Simulation summary

Task: estimate the HSE12s result for monoclinic CoGe.
Answer: calculated bandgap 0.0 eV
As measured, CoGe (P213) has a band gap of 0 eV (metallic, no gap).

Task: estimate the HSE06+D3 result for Cd(OH)F in P-3m1.
Answer: calculated bandgap 4.0 eV

Q: What does DFT-HSE06 give for Ge2MoN4 in P2_1/m?
A: The calculated bandgap is 1.2 eV.

Task: estimate the DFT-HSE06 result for Zn6Te5Se in Cm.
Answer: calculated bandgap 1.9 eV

Q: What does DFT (LDA) give for LaRuSbO6 in P312 (remark: doubtful: the gap is so narrow that the bands may be crossed or inverted)?
A: The calculated bandgap is 0.0 eV.

Q: What does DFT-HSE06 give for Rb3La2PuTe6 in C2/m?
A: The calculated bandgap is 1.9 eV.

Task: estimate the DFT-HSE06 result for SrPdNpS3 in P2_1/m.
Answer: calculated bandgap 0.0 eV

Q: What does DFT-r2SCAN give for SrPd4Te2 in P4_2/mnm?
A: The calculated bandgap is 0.0 eV.